| formula | symmetry | method | remark | result | experiment |
|---|---|---|---|---|---|
| γ2-Mn5Al8 | R3m | r2SCAN meta-GGA | - | maximum on-site magnetic moment 3.29 Bohr magnetons; magnetisation μ_0M 0.23 T; abs(P(E_F)) 18 % | - |
| CaCu5-type LaCo5 | - | revTPSS | - | maximum on-site magnetic moment 1.58 Bohr magnetons; magnetisation μ_0M 0.99 T; abs(P(E_F)) 80 %; FM stabilisation energy against the most favourable competing order 50 meV per magnetic atom | ordered moment 1.76 μB (for Co, 293 K, time-of-flight neutron powder diffraction), saturation magnetisation 0.91 T (CaCu5 type, 298 K) |
| monoclinic Ti2MoCr | P2_1/m | r2SCAN meta-GGA | - | maximum on-site magnetic moment 2.70 Bohr magnetons; magnetisation μ_0M 0.00 T; abs(P(E_F)) 0.00 %; FM stabilisation energy against the most favourable competing order -252 meV per magnetic atom | - |
| NiThO3 | Pnma | r²SCAN+U | - | maximum on-site magnetic moment 1.65 Bohr magnetons; magnetisation μ_0M 0.00 T; FM stabilisation energy against the most favourable competing order -62 meV per magnetic atom | - |
| trigonal Co3Ni3C | P-3m1 | DFT (PBEsol) | the magnetic order is undecided | maximum on-site magnetic moment 1.68 Bohr magnetons; magnetisation μ_0M 0.00 T; abs(P(E_F)) 0.00 %; FM stabilisation energy against the most favourable competing order -1 meV per magnetic atom | - |
| hexagonal Li2NiMo3N6 | P6_3/mcm | r2SCAN meta-GGA | - | maximum on-site magnetic moment 1.05 Bohr magnetons; magnetisation μ_0M 0.00 T; abs(P(E_F)) 0.00 %; FM stabilisation energy against the most favourable competing order -23 meV per magnetic atom | - |
| rhombohedral Ba2Sr6Ti5Re3O24 | R-3 | r²SCAN+U | the magnetic order is undecided | maximum on-site magnetic moment 1.20 Bohr magnetons; magnetisation μ_0M 0.07 T; abs(P(E_F)) 23 %; FM stabilisation energy against the most favourable competing order -123 meV per magnetic atom | - |
| V3Ni20B6 | Fm-3m | r2SCAN meta-GGA | the magnetic order is undecided | maximum on-site magnetic moment 0.25 Bohr magnetons; magnetisation μ_0M 0.05 T; abs(P(E_F)) 4 %; FM stabilisation energy against the most favourable competing order 0.0 meV per magnetic atom | - |